When orthorhombic sodium nickel cobalt oxide Na2NiCoO4 (#74) is calculated with DFT-r2SCAN (remark: the magnetic order is undecided), the largest atomic moment is 1.02 μB, the magnetisation is 0.16 T and the lead of parallel spins over the best other order is 4 meV per magnetic atom.
We ran r²SCAN+U on triclinic Fe11Cr(CO3)12 (#2) and found that its largest atomic moment is 3.50 μB, its magnetisation is 0.00 T and its lead of parallel spins over the best other order is -8 meV per magnetic atom.
When tetragonal intermetallic Hf3TaFe4 (#123) is calculated with OFR2, the largest atomic moment is 0.96 μB, the magnetisation is 0.00 T and the size of the spin polarisation at Fermi level is 0.00 %.
When orthorhombic intermetallic Ba4GaSn3 (#25) is calculated with DFT-r2SCAN (remark: the magnetic order is undecided), the largest atomic moment is 0.10 μB, the magnetisation is 0.02 T and the size of the spin polarisation at Fermi level is 44 %.
We ran DFT-r2SCAN on tetragonal cobalt gold aluminum silicide Co2Au4Al2Si (#139) (remark: the magnetic order is undecided) and found that its largest atomic moment is 0.77 μB, its magnetisation is 0.12 T, its size of the spin polarisation at Fermi level is 9 % and its lead of parallel spins over the best other order is 3 meV per magnetic atom.
When orthorhombic barium cerium copper oxide Ba2CeCu4O8 (#65) is calculated with DFT-r2SCAN, the largest atomic moment is 0.38 μB, the magnetisation is 0.00 T, the size of the spin polarisation at Fermi level is 0.00 % and the lead of parallel spins over the best other order is -15 meV per magnetic atom.
When tetragonal scandium hafnium tantalum germanide ScHf4TaGe4 (#83) is calculated with DFT-r2SCAN, the largest atomic moment is 0.15 μB, the magnetisation is 0.05 T and the size of the spin polarisation at Fermi level is 12 %.
We ran DFT-HSE06 on orthorhombic magnesium vanadium oxide MgV4O8 (#44) and found that its largest atomic moment is 1.46 μB, its magnetisation is 0.00 T and its lead of parallel spins over the best other order is -11 meV per magnetic atom.
We ran r²SCAN+rVV10 on KSrN4 (I41/amd) and found that its largest atomic moment is 0.16 μB, its magnetisation is 0.00 T, its size of the spin polarisation at Fermi level is 0.00 % and its lead of parallel spins over the best other order is -21 meV per magnetic atom.
When hexagonal Sc10Ge3Te3 (#189) is calculated with r²SCAN+rVV10, the largest atomic moment is 0.37 μB, the magnetisation is 0.11 T, the size of the spin polarisation at Fermi level is 8 % and the lead of parallel spins over the best other order is 6 meV per magnetic atom.
We ran DFT-HSE06 on tetragonal magnesium nickel oxide MgNi2O4 (#141) (remark: the magnetic order is undecided) and found that its largest atomic moment is 0.86 μB, its magnetisation is 0.34 T and its lead of parallel spins over the best other order is 0.0 meV per magnetic atom.
We ran DFT-r2SCAN on tetragonal intermetallic Co6Ni8CuGa (#139) and found that its largest atomic moment is 2.06 μB, its magnetisation is 1.10 T, its size of the spin polarisation at Fermi level is 62 % and its lead of parallel spins over the best other order is 50 meV per magnetic atom.
We ran r²SCAN+U+rVV10 on tetragonal FeSb2O4 (#135) and found that its largest atomic moment is 3.46 μB, its magnetisation is 0.00 T and its lead of parallel spins over the best other order is -18 meV per magnetic atom. In experiments on it, the ordered moment is 3.8 μB (for Fe, roughly, at 4.2 K, by neutron diffraction, on a powder).
We ran r²SCAN+rVV10 on monoclinic ScHf2Ge4VSe12 (#5) and found that its largest atomic moment is 1.84 μB, its magnetisation is 0.00 T, its size of the spin polarisation at Fermi level is 0.00 % and its lead of parallel spins over the best other order is -44.4 meV per magnetic atom.
We ran r²SCAN+rVV10 on Mo7ReS16 (Amm2) and found that its largest atomic moment is 0.29 μB, its magnetisation is 0.00 T and its lead of parallel spins over the best other order is -19 meV per magnetic atom.
We ran DFT-HSE06 on orthorhombic RbNaCoMnSe3 (#19) and found that its largest atomic moment is 4.30 μB, its magnetisation is 0.00 T and its lead of parallel spins over the best other order is -104 meV per magnetic atom.